Task: estimate the PBEsol result for geikielite (magnesium titanate) (MgTiO3) (R-3) (at 2.5 GPa).
Answer: lowest optical phonon frequency at Γ (imaginary shown as negative) 227.4 cm⁻¹, α_V/3 (300 K) 7.312 ×10⁻⁶ K⁻¹, thermodynamic Grüneisen parameter γ_th at room temperature 1.337, constant-pressure heat capacity (Cp) at room temperature 91.80 J/(mol K) and 298.15 K entropy 73.35 J/(mol K)
Experimentally, MgTiO3 (R-3) at ambient pressure has a linear thermal expansion coefficient of 9.2 10⁻⁶/K (313 to 673 K, commercial dielectric ceramic grade) and a heat capacity of 93.05 J/(mol K) (298.15 K, evaluated compilation). Experimentally, MgTiO3 (geikielite, rhombohedral, R-3) at ambient pressure has a standard entropy of 17.82 cal/(mol K) (298 K).

Q: What does PET-OMAD-S (machine-learned potential) give for Al2CuPt (P-6m2)?
A: The lowest optical phonon frequency at Γ (imaginary shown as negative) is 87.09 cm⁻¹, the α_V/3 (300 K) is 13.59 ×10⁻⁶ K⁻¹, the linear thermal expansivity normal to the c-axis at room temperature is 12.17 ×10⁻⁶ K⁻¹, the α_c at room temperature is 16.43 ×10⁻⁶ K⁻¹, the thermodynamic Grüneisen parameter γ_th at room temperature is 1.856 and the constant-pressure heat capacity (Cp) at room temperature is 94.36 J/(mol K).